We ran r²SCAN+rVV10 with HSE06 band edges on Hg on Zn's site in HgZn2Se3 in Cc (site 4a at 0.0 0.25 0.51, in the growth that favours it most) and found that its E$_{form}$ (E$_{F}$ at midgap) is 0.14 eV.
We ran r²SCAN on the (100) Co$_{7}$Ni surface in Fm-3m (terminated by 4 Co, with Co$_{3}$Ni beneath and, on the other side, Co$_{3}$Ni-terminated, with 4 Co beneath) and found that its mean specific surface energy is 2.49 J m⁻² and its azimuthally averaged mean surface stress (tensile > 0) is 1.9 N/m.
We ran r²SCAN on Mg$_{2}$Zr$_{2}$Pd$_{3}$ in R3m and found that its Zr-4d N(E$_{F}$) per eV per Zr atom is 0.71 and its Pd-4d N(E$_{F}$) per eV per Pd atom is 0.15.
We ran r²SCAN with HSE06 band edges on $\mathrm{La_{Ba}}$ in beta-BaZrF$_{6}$ (remark: further charges may be stable) and found that its number of unpaired electrons (q = +1) is 0.00 and its number of unpaired electrons (q = 0) is 1.
We ran r²SCAN on La$_{6}$GaSi$_{2}$ in Immm and found that its La-5d N(E$_{F}$) per eV per La atom is 0.93, its La-4f N(E$_{F}$) per eV per La atom is 0.081, its Ga-4s N(E$_{F}$) per eV per Ga atom is 0.032, its Ga-4p N(E$_{F}$) per eV per Ga atom is 0.23 and its Si-3p N(E$_{F}$) per eV per Si atom is 0.14.
When electrons in ThNI in P4/nmm is calculated with r²SCAN + spin-orbit coupling, the peak τ-scaled power factor σS²/τ at 900 K under the constraint abs(S) ≥ 100 μV K⁻¹ is 18 ×10¹⁰ W/(m K² s).
We ran GGA-PBEsol on Ge$_{2}$Sb$_{2}$O in Cmc2$_{1}$ and found that its ΔE$_{f}$ is -0.26 eV atom⁻¹.
When Ta$_{3}$AlC$_{2}$ MAX phase (under 4 GPa) is calculated with PET-MAD-S 1.6 (machine-learned potential), the frequency of the lowest Γ-point optical mode (negative values denote imaginary frequencies) is 50.06 cm-1.
When a neutral Ba vacancy (12-fold site) in Ba3Ti2S7 in I4/mmm (24-atom cell, from the pure elements) is calculated with vdW-DF3-opt2 (remark: doubtful: it includes the strain energy of another functional's geometry), the defect formation enthalpy ΔH$_{f}$ is 7.06 eV.
When the (01-12) surface of Mg17V6O32 in R-3m is calculated with r²SCAN, the valence band maximum below the vacuum level is 5.71 eV.
We ran r²SCAN on Ba$_{2}$Fe$_{2}$OS$_{2}$F$_{2}$ in I4/mmm (at a temperature of 300 K) and found that its frequency ω at which the normalized cumulative κ$_{L}$ of 100 nm grains reaches 50% is 70 cm-1 and its frequency ω at which the normalized cumulative κ$_{L}$ of 100 nm grains reaches 90% is 226 cm-1.
We ran r²SCAN on TiMn2Al5 in I4/mmm and found that its Ti 3d orbital occupancy per atom is 3.2, its mean energy of the filled titanium 3d states measured from the Fermi level is -1.77 eV, its Mn 3d orbital occupancy per atom is 5.9, its mean energy of the filled manganese 3d states measured from the Fermi level is -2.37 eV, its Al 3p orbital occupancy per atom is 2.3 and its mean energy of the filled aluminum 3p states measured from the Fermi level is -3.86 eV.
We ran r²SCAN on BaPd$_{4}$B in Pnma and found that its calculated energy gap is 0.00 eV.
We ran vdW-DF3-opt2 on C54 TiSi$_{2}$ in Fddd and found that its bulk elastic modulus is 144 GPa. In the lab, it shows a bulk modulus of 148.9 GPa (single crystal, Hill average of Nakamura's measured elastic constants).
We ran HSEsol on chalcopyrite CdSnAs$_{2}$ and found that its atomic volume is 27.5 Å³ per atom.
When uvarovite garnet Ca$_{3}$Cr$_{2}$Si$_{3}$O$_{12}$ is calculated with rev-vdW-DF2, the spin magnetic moment of Cr is 2.39 μ_B.